Computed values

ordered Cs0.5Rb0.5 in #221, (110) facet, 8.1 Å film | DFT-LDA | work function Φ 0.95 eV
PtCu3 in Pm-3m | GGA-PBEsol (remark: doubtful) | intrinsic resistivity at 300 K 3.4 μΩ cm [measured: resistivity = 2.7 μΩ cm (298 K, ordered, phonon part only)]
ordered Mg0.75Zn0.25O in #221, -3% biaxial strain in the (001) plane, other dimensions held | PET-MAD-S 1.6 (machine-learned potential) | strain energy E_s 22.75 meV/atom | mean in-plane stress (negative in compression) -14.22 GPa
Cu3LiS8 in #81 | r²SCAN (remark: only rough, in a semimetal) | ratio of the two largest principal plasma energies (smaller/larger) 1
NaVO2(OH)2 in Fdd2, compare: mixture | RPBE against the same mixture | E_RPBE(compound) − E_RPBE(competing-phase mixture) 56 meV/atom
PbTlBr2Cl in #63 | r²SCAN | clamped-ion dielectric permittivity ε(∞) 4.71
Ba3C in P63/mcm | PET-OMat-S (machine-learned potential) | V/N 47.6 Å³ per atom
rock salt LaSb in #225, -2% biaxial strain in the (001) plane | r²SCAN | V/N 34.1 Å³ per atom [measured: unstrained LaSb (Fm-3m): volume = 34.35 Å³/atom (diffraction)]